First-principles data

Calculations on a film with its surfaces parallel to the (100) planes of H4NiRb2 (thickness ≈ 9 Å, indices referred to the ordered cell, Cl substituted for the outermost H) with r²SCAN yield an EA of 3.81 eV.
Calculations on GaSrY [Cmcm] with r²SCAN yield a mean Sr Bader volume of 36.6 Å3, a mean Y Bader volume of 33.2 Å3 and a mean Ga Bader volume of 32.9 Å3.
With GGA-PBEsol, we obtain for ferroselite (iron diselenide) a Debye temperature from elastic wave velocities of 486.3 K. When it is measured, the Debye temperature is 366 K (calorimetric).
Calculations on BaGaO7YZn3 [P63mc] with a hybrid's calculation of manganese's light (HSE06 ΔSCF on r2SCAN+U's structure, scaled to measurement) yield a Mn²⁺ photoluminescence (PL) energy of 2.11 eV.
Calculations on MoSi6TaW [Fmm2] with r²SCAN yield a cell length a of 4.568 Å, a lattice constant b of 7.912 Å, a cell length c of 13.70 Å, a volumetric mass density of 8.444 g/cm^3 and a nearest-neighbor distance averaged over all atoms of 2.617 Å.
Calculations on Zn2Ta2NF11 [Fmmm] (no spin) with HSE yield a computed energy gap of 5.09 eV.
With r²SCAN, we obtain for AuGaS2 [Cc] (remark: signs depend on the cell's orientation) a bare electronic contribution to r13 of 1.59 pm/V, a bare electronic contribution to r23 of -1.91 pm/V, a bare electronic contribution to r42 of -1.86 pm/V, a bare electronic contribution to r51 of 1.73 pm/V, a bare electronic contribution to r21 of -0.42 pm/V and a bare electronic contribution to r53 of 0.06 pm/V.
Calculations on K4Fe12O19(OH)2 [C2/m] with r2SCAN+U yield a bulk modulus B0 of 106 GPa.
With r²SCAN, we obtain for Rh14IrCu [Amm2] a n(Rh 4d) per atom summed over filled states of 8.1, a band center ε_4d − EF of occupied Rh states of -3.12 eV, a n(Ir 5d) per atom summed over filled states of 7.8, a band center ε_5d − EF of occupied Ir states of -3.58 eV, a n(Cu 3d) per atom summed over filled states of 9.7 and a band center ε_3d − EF of occupied Cu states of -2.66 eV.
With r²SCAN, we obtain for FrNa2NbO4 [I-42m] an in-plane (ab) hole effective mass of 2.4 m0 and a hole effective mass along the c axis of 3.2 m0.
Calculations on AlGaPd [F-43m] with LDA yield a cell volume per atom of 16.6 Å3/atom.
With r²SCAN, we obtain for LaPd2Au4 [I4/mmm] a maximum ρλ over the transport axes of 34.9 ×10⁻¹⁶ Ω m².
Calculations on Co8Ge4Li3Zn [I4/mmm] with r²SCAN yield a cell volume per atom of 11.2 Å3/atom.
With r²SCAN, we obtain for Ga2Hf2Rh [C2/m] an electronic DOS at the Fermi energy of 0.47 per eV per atom.
With r2SCAN+rVV10, we obtain for Cl2Ga2HgS3 [Amm2] a formation energy from the elements of -0.87 eV atom⁻¹.
With r2SCAN+rVV10 with HSE06 band edges, we obtain for Sr on Ag's site in Ag2CdSiSe4 [I-42m] (in the growth that favours it most) a midgap formation energy of 1.32 eV.